PBEsol run on rhombohedral LaAlO₃ finished: computed band gap = 4.0 eV; vs experimental value: band gap = 5.6 eV (single crystal, optical measurement)
HSE06@PBE run on strontium gallium tin hydride SrGaSnH (No. 156) finished: computed band gap = 0.9 eV
HSE06 run on Pb2TeSe (R-3m) finished: computed band gap = 0.9 eV; vs experimental value: PbSe0.5Te0.5 (alloy, Fm-3m): band gap = 0.3 eV (300 K, optical gap)
r²SCAN run on holmium nickel silicide HoNi₂Si₂ (No. 139) (remark: 4f levels left out) finished: computed band gap = 0.0 eV
r²SCAN run on antiperovskite Sr3SnO (Pm-3m) (remark: doubtful: so small a gap may close between the k-points) finished: computed band gap = 0.0 eV
HSE06 run on potassium indium tin oxide K₂In₂SnO₆ (No. 12) finished: computed band gap = 3.9 eV
HSE06@PBE run on zinc-blende AlAs (F-43m), +1.6% uniaxial strain along [001], other dimensions held finished: computed band gap = 2.1 eV; vs experimental value: unstrained AlAs (zincblende, F-43m): band gap = 2.15 eV (300 K, indirect, excitonic gap, photoluminescence)
r²SCAN run on LaNiC2 (I41md) finished: computed band gap = 0.0 eV; vs experimental value: LaNiC2 (Amm2): band gap = 0 eV (a metal, no gap)
r2SCAN+SOC run on IrAl₃ intermetallic (No. 194), -1.5% biaxial strain in the (0001) plane finished: computed band gap = 0.0 eV
HSE06 run on zincblende BSb finished: computed band gap = 1.3 eV
HSE06 run on sodium vanadium tungsten oxide NaVWO₆ (No. 1) finished: computed band gap = 3.1 eV
WC run on Nb₃Ag intermetallic (No. 65) finished: computed band gap = 0.0 eV; vs experimental value: Nb3Ag (phase not stated): band gap = 0 eV (a metal, no gap)
PBEsol0 run on gallium aluminum nitride GaAl₂N₃ (No. 156) finished: computed band gap = 4.9 eV; vs experimental value: GaAl2N3 (alloy, P63mc): band gap = 4.87 eV (film, optical transmittance and reflectance)
r²SCAN run on FeTa2O6 (P42/mnm) finished: computed band gap = 0.9 eV
HSE06 run on sodium beryllium arsenide NaBeAs (No. 194) finished: computed band gap = 2.0 eV
HSE06 run on potassium copper bromide KCu₄Br₅ (No. 82) finished: computed band gap = 2.5 eV
an optimally tuned hybrid with spin-orbit coupling run on Rb₄ZnSbCl₃ (No. 31) finished: computed band gap = 1.8 eV
PBEsol+SOC run on InGaP2 (P3m1), +2% uniaxial strain along [0001] finished: computed band gap = 0.5 eV; vs experimental value: unstrained InGaP2 (phase not stated): band gap = 1.8 eV
DD-r2SCANH with spin-orbit coupling run on potassium barium niobium oxide KBaNbO₄ (No. 62) finished: computed band gap = 7.4 eV
HSE06 run on mercury gold fluoride HgAuF₅ (No. 2) finished: computed band gap = 3.3 eV
HSE06 run on SiP2O7 (P21/c) finished: computed band gap = 7.5 eV
r²SCAN run on zinc-blende BP (F-43m) finished: computed band gap = 1.4 eV; vs experimental value: band gap = 2.0 eV (298 K)
r²SCAN run on stannite-type Cu₂HgGeS₄, +2.25% biaxial strain in the (001) plane, other dimensions held (remark: doubtful: the gap is so narrow that the bands may be crossed or inverted) finished: computed band gap = 0.1 eV; vs experimental value: unstrained Cu2HgGeS4 (high-temperature orthorhombic, Pmn21): band gap = 1.6 eV
r2SCAN+rVV10 run on sodium copper tantalum sulfide NaCu₂TaS₄ (No. 111) finished: computed band gap = 2.1 eV